DFT results

We ran r2SCAN+rVV10 on PaTl2Po3 (space group C2/m) and found that its saturation magnetisation μ_0M_s is 0.052 T.
When FeGa3 (space group P42/mnm) is calculated with r2SCAN, the average Bader volume of Fe is 13.2 Å³ and the average Bader volume of Ga is 16.3 Å³.
We ran r2SCAN on Na2ZrSi4O11 (space group C2/c) and found that its average Bader volume of Na is 9.4 Å³, its average Bader volume of Zr is 10.0 Å³, its average Bader volume of Si is 2.8 Å³ and its average Bader volume of O is 17.7 Å³.
We ran r2SCAN on Rb3K3ZnF8 (space group R-3m) and found that its theoretical E_g (direct) is 5.06 eV.
We ran HSE06 on Pd2RhIn3 (space group P-3m1) and found that its softest optical mode frequency at q = 0 (negative if unstable) is 70.57 1/cm.
When AgGa5Al2 (space group P1) is calculated with r2SCAN, the Ga–Ga nearest-neighbor distance is 2.66 Å, the d_NN(Ga–Al) is 2.68 Å, the d_NN(Ag–Al) is 2.73 Å and the d_NN(Ag–Ga) is 2.74 Å.
When Mg5In4 (space group P63/mcm) is calculated with r2SCAN, the spectral width of the indefinite-permittivity range is 0.00 eV and the average interband ε₂ between 800 and 2500 nm is 73.
We ran r2SCAN on scheelite-type LaAsO4 and found that its elastic stiffness constant C16 is -26.7 GPa.
We ran HSE06 on TiTeS (space group R-3m) and found that its theoretical electronic band gap is 0.00 eV.
When K5BaNb6O18 (space group Immm) is calculated with r2SCAN, the atomic volume is 12.9 Å3/atom.
We ran r2SCAN on Cu2HfSeS2 (space group C2/m) and found that its average Bader charge of Cu is 0.40 e, its average Bader charge of Hf is 2.11 e, its average Bader charge of Se is -0.74 e and its average Bader charge of S is -1.08 e.
We ran HSE06 on NpTeCl (space group Pmmn) and found that its theoretical E_g (direct) is 2.17 eV.
When substitutional Se on the S site (next to 1 Cu and 2 Pt) in CuPtBiS3 (space group P212121) (substitution level 1/24) is calculated with r2SCAN+SOC (remark: doubtful: it includes the strain energy of another functional's geometry), the energy of substitution is 0.34 eV.
We ran r2SCAN on CuZnW2O8 (space group P1) (at 300 K) and found that its median velocity of phonons carrying heat along the worst-conducting direction is 1.5 km/s and its median heat-carrier lifetime in the least thermally conductive direction is 9.2 ps.
When Ca8Fe5Al3O20 (space group P1) is calculated with r2SCAN+U, the elastic stiffness constant C44 is 74.9 GPa, the elastic stiffness constant C55 is 66.0 GPa, the elastic stiffness constant C66 is 84.1 GPa, the elastic stiffness constant C14 is 23.2 GPa, the elastic stiffness constant C15 is 0.3 GPa and the elastic stiffness constant C16 is 0.7 GPa.
We ran HSE06 on KSrVSe4 (space group P21/m) and found that its theoretical electronic band gap is 1.81 eV.
When BaCuAs (space group I41md) is calculated with r2SCAN+rVV10, the average Bader charge of Ba is 1.28 e, the average Bader charge of Cu is -0.07 e and the average Bader charge of As is -1.21 e.
We ran HSE06 on Tl2(SeH)Cl (space group P21/m) and found that its theoretical electronic band gap is 1.98 eV.
When LaYAg2 (space group P4/mmm) is calculated with r2SCAN, the Fermi-level DOS projected onto La 5d orbitals (per eV per La atom) is 0.96, the Fermi-level DOS projected onto La 4f orbitals (per eV per La atom) is 0.11, the Fermi-level DOS projected onto Y 4d orbitals (per eV per Y atom) is 0.80 and the Fermi-level DOS projected onto Ag 4d orbitals (per eV per Ag atom) is 0.061.
We ran r2SCAN on ScCo2 (space group P63/mmc) and found that its formation enthalpy is -0.27 eV/atom. When ScCo2 (Fd-3m) is measured, the formation enthalpy is -0.3368 eV/atom (powder, direct synthesis calorimetry).
When La2NiAlO6 (space group R-3) is calculated with PBEsol+SOC, the N(E) within ~0.2 eV of E_F is 0.298 states/eV per atom, the max. atomic spin moment m_s is 0.762 μ_B and the magnitude of the largest atomic orbital magnetic moment is 0.060 μ_B.
We ran r2SCAN+U on Ni2V2O7 (space group C2/m) and found that its elastic stiffness constant C46 is 3.1 GPa.
We ran HSE06 on GaSiIO6 (space group P312) and found that its theoretical electronic band gap is 2.41 eV.
When interstitial Al in rhombohedral Al4C3 (space group R-3m) is calculated with r2SCAN with HSE06 band edges (remark: further charges may be stable), the (2+/3+) level relative to the valence band maximum is 1.01 eV, the (2+/3+) level's depth below the conduction band minimum is 1.15 eV, the (1+/2+) level relative to the valence band maximum is 1.57 eV, the (1+/2+) level's depth below the conduction band minimum is 0.59 eV, the (0/1+) level relative to the valence band maximum is 2.14 eV and the (0/1+) level's depth below the conduction band minimum is 0.02 eV.